r2SCAN run on Zr3Mn2In3 [P-62m] finished: site moments (Zr) = -0.48 μB, site moments (Mn) = 3.33 μB
r2SCAN run on RuCuAl2 [Fm-3m] finished: volume = 13.1 Å³ per atom
r2SCAN run on YTiFe10 [Pmmm] finished: states at the Fermi level per eV per atom of its element (Y 4d) = 0.34, states at the Fermi level per eV per atom of its element (Ti 3d) = 0.41, states at the Fermi level per eV per atom of its element (Fe 3d) = 0.45
r2SCAN run on InVO4 [Pnc2] finished: bulk modulus = 145 GPa [lab value: InVO4 (Cmcm): bulk modulus 69 GPa (powder, synchrotron X-ray diffraction in a diamond-anvil cell)]
r2SCAN run on Ti3O4 [I4/mmm] finished: shear modulus = 121 GPa, Young's modulus = 310 GPa
PET-OMat-S (machine-learned potential) run on Ni4PdPt3 [I4/mmm] (remark: without LO-TO splitting) finished: top optical phonon = 253 cm⁻¹
MACE-MPA-0 (machine-learned potential) run on HfRhGa [P-62m] finished: volume = 16.7 Å³ per atom
r²SCAN+rVV10 run on Rb3NaU3Se8 [C2/m] finished: electron mass (along a) = 1.6 m_e, electron mass (along b) = 4.0 m_e
r²SCAN+rVV10 run on amorphous germanium-arsenic-tellurium (32 at.% Ge, 38 at.% As and 30 at.% Te) (remark: a learned potential made the glass) finished: density = 5.22 g/cm³
r2SCAN run on interstitial hydrogen at the interface of Si0.5Ge0.5 grown on (001)-oriented silicon, 0.84×10¹⁴ per cm² (remark: the alloy is an ordered stand-in) finished: segregation energy (from the interior of Si) = 0.01 eV, segregation energy (from the interior of Si0.5Ge0.5) = -0.10 eV
PBEsol run on MgHf2C [P6_3/mmc] finished: energy of formation = -0.50 eV per atom
r2SCAN run on K2LiVO4 [C2/m] finished: distance to the next valence band = 0.05 eV
HSE06 run on KAgSe [P4/nmm] finished: theoretical least direct gap = 1.43 eV
r2SCAN run on Sr2Rh3PdGe4 [P-4m2] finished: resistivity times mean free path along worst axis = 37.9 ×10⁻¹⁶ Ω m²
SevenNet-l3i5 (machine-learned potential) run on CaBAsO5 [P3121] finished: elastic constant C11 = 116.7 GPa, elastic constant C12 = 86.52 GPa, elastic constant C13 = 45.30 GPa, elastic constant C33 = 210.7 GPa, elastic constant C44 = 3.16 GPa
r²SCAN+rVV10 run on BaTaP [P4/nmm] finished: colour CIELAB (L*) = 65, colour CIELAB (a*) = -1, colour CIELAB (b*) = -7, colour CIELAB (C*) = 7